Calculated properties

r2SCAN+rVV10 run on Ba2CaGa2As4 (C2/m) finished: phonon contribution to the entropy (T = 50 K) = 48.6 J/(mol K), phonon contribution to the entropy (T = 100 K) = 137.7 J/(mol K), phonon contribution to the entropy (T = 200 K) = 268.2 J/(mol K), phonon contribution to the entropy (T = 298 K) = 351.9 J/(mol K), phonon contribution to the entropy (T = 600 K) = 505.8 J/(mol K), phonon contribution to the entropy (T = 1000 K) = 620.1 J/(mol K)
r2SCAN+rVV10 run on Zn3Al2Te6 (R3) finished: phonon contribution to the entropy (T = 50 K) = 73 J/(mol K), phonon contribution to the entropy (T = 100 K) = 178 J/(mol K), phonon contribution to the entropy (T = 200 K) = 330 J/(mol K), phonon contribution to the entropy (T = 298 K) = 431 J/(mol K), phonon contribution to the entropy (T = 600 K) = 617 J/(mol K), phonon contribution to the entropy (T = 1000 K) = 757 J/(mol K)
r2SCAN+rVV10 run on artroeite (PbAl(OH)2F3) finished: phonon contribution to the entropy (T = 50 K) = 18.0 J/(mol K), phonon contribution to the entropy (T = 100 K) = 49.5 J/(mol K), phonon contribution to the entropy (T = 200 K) = 112.5 J/(mol K), phonon contribution to the entropy (T = 298 K) = 165.6 J/(mol K), phonon contribution to the entropy (T = 600 K) = 283.5 J/(mol K), phonon contribution to the entropy (T = 1000 K) = 383.4 J/(mol K)
r2SCAN meta-GGA run on trigonal lithium potassium sulphate (KLiSO4) finished: phonon contribution to the entropy (T = 50 K) = 17.5 J/(mol K), phonon contribution to the entropy (T = 100 K) = 51.1 J/(mol K), phonon contribution to the entropy (T = 200 K) = 105.0 J/(mol K), phonon contribution to the entropy (T = 298 K) = 147.7 J/(mol K), phonon contribution to the entropy (T = 600 K) = 242.9 J/(mol K), phonon contribution to the entropy (T = 1000 K) = 324.1 J/(mol K)
r2SCAN meta-GGA run on NiAsSe (P213) finished: phonon contribution to the entropy (T = 50 K) = 6.0 J/(mol K), phonon contribution to the entropy (T = 100 K) = 26.4 J/(mol K), phonon contribution to the entropy (T = 200 K) = 65.4 J/(mol K), phonon contribution to the entropy (T = 298 K) = 92.4 J/(mol K), phonon contribution to the entropy (T = 600 K) = 142.8 J/(mol K), phonon contribution to the entropy (T = 1000 K) = 180.6 J/(mol K)
r2SCAN+rVV10 run on Cu2MoSe4 (P-42m) finished: phonon contribution to the entropy (T = 50 K) = 36.4 J/(mol K), phonon contribution to the entropy (T = 100 K) = 94.5 J/(mol K), phonon contribution to the entropy (T = 200 K) = 186.2 J/(mol K), phonon contribution to the entropy (T = 298 K) = 249.9 J/(mol K), phonon contribution to the entropy (T = 600 K) = 367.5 J/(mol K), phonon contribution to the entropy (T = 1000 K) = 455.7 J/(mol K)
r2SCAN meta-GGA run on AgMgCr4Se8 (F-43m) finished: phonon contribution to the entropy (T = 50 K) = 50 J/(mol K), phonon contribution to the entropy (T = 100 K) = 158 J/(mol K), phonon contribution to the entropy (T = 200 K) = 343 J/(mol K), phonon contribution to the entropy (T = 298 K) = 470 J/(mol K), phonon contribution to the entropy (T = 600 K) = 706 J/(mol K), phonon contribution to the entropy (T = 1000 K) = 883 J/(mol K)
r2SCAN meta-GGA run on erbium titanate pyrochlore (Er2Ti2O7) finished: phonon contribution to the entropy (T = 50 K) = 31 J/(mol K), phonon contribution to the entropy (T = 100 K) = 76 J/(mol K), phonon contribution to the entropy (T = 200 K) = 167 J/(mol K), phonon contribution to the entropy (T = 298 K) = 244 J/(mol K), phonon contribution to the entropy (T = 600 K) = 410 J/(mol K), phonon contribution to the entropy (T = 1000 K) = 544 J/(mol K) [measured: standard entropy = 272 J/(mol K) (298.15 K, adiabatic calorimetry)]